Calculated properties

compound & space group & case & method & calculated band gap [eV] & observed \\
\hline
triclinic Be$_{3}$P$_{4}$O$_{13}$ & P1, No. 1 & - & DFT-r2SCAN & 6.7 & - \\
CdI2-type palladium ditelluride & - & - & DFT-PBE & 0.0 & band gap = 0 eV (a metal, no gap) \\
Ti5GaSb2 & I4/mcm & - & DFT-r2SCAN & 0.0 & - \\
zinc-blende ZnSe & F-43m & at 0.5 GPa & PBEsol+D3 & 1.2 & ZnSe (zincblende, F-43m) at ambient pressure: band gap = 2.7 eV (298 K) \\
hexagonal CsSnAs & P6$_{3}$mc, No. 186 & - & DFT-PBEsol & 0.4 & - \\
cubic BaCd$_{3}$O$_{4}$ & Pm$\bar{3}$m, No. 221 & - & DFT (LDA) & 0.0 & - \\
hexagonal TaMo$_{2}$CN$_{2}$ & P$\bar{6}$m2, No. 187 & - & DFT-r2SCAN & 0.0 & - \\
(10$\bar{1}$0) trigonal TiMoN$_{2}$ surface & P$\bar{3}$m1, No. 164 & 4.9 Å film & DFT-PBE & 0.0 & - \\
MoSn2S2Se4 & P-3m1 & at 1.5 GPa & DFT-PBE & 0.0 & - \\
CaTaMoO6 & P21 & - & r2SCAN+U & 1.2 & - \\
triclinic H$_{5}$P$_{3}$O$_{10}$ & P$\bar{1}$, No. 2 & - & PBEsol+D3(BJ) & 5.8 & - \\
Mg3Cd3Zn2S8 & C2/m & - & HSE06@PBE & 1.7 & - \\
orthorhombic Zr$_{3}$MnN & Cmcm, No. 63 & - & DFT-HSE06 & 0.0 & - \\
orthorhombic CdSnSBr$_{2}$ & Cmcm, No. 63 & - & DFT-HSE06 & 3.0 & CdSnSBr2 (orthorhombic): band gap = 2.72 eV \\
Mo2Fe3As & P63/mmc & - & DFT-r2SCAN & 0.0 & - \\
CsAu & Fm-3m & - & DFT-r2SCAN & 2.4 & CsAu (Pm-3m): optical gap = 2.5 eV (strong excitonic absorption threshold, weaker absorption at lower energies, optical absorption) \\
chalcopyrite NaPN$_{2}$ & - & +4.5% biaxial strain in the (001) plane, other dimensions held & HSE06@PBE & 5.6 & - \\
orthorhombic lanthanum tungsten nitride & Pna2$_{1}$, No. 33 & - & DFT-HSE06 & 1.4 & LaWN3 (R3c): band gap = 1.2 eV (powder) \\
trigonal WMoSe$_{3}$Te & P3m1, No. 156 & - & PBE+D3(BJ) & 0.6 & - \\
orthorhombic CsLa$_{2}$CuSe$_{4}$ & Cmcm, No. 63 & - & r2SCAN+rVV10 & 1.2 & - \\
3C-carborundum & - & - & GW (G0W0@PBE) & 2.2 & band gap = 2.4 eV (beta) \\
hexagonal tungstic oxide & P6$_{3}$, No. 173 & - & DFT (LDA) & 2.0 & WO3 (γ, monoclinic I): band gap = 2.6 eV (298 K) \\
cubic boron nitride & F$\bar{4}$3m, No. 216 & - & PBEsol+D3(BJ) & 4.4 & band gap = 6.4 eV (zincblende, 300 K, indirect) \\
LaYAg & Pnma & - & DFT-r2SCAN & 0.0 & - \\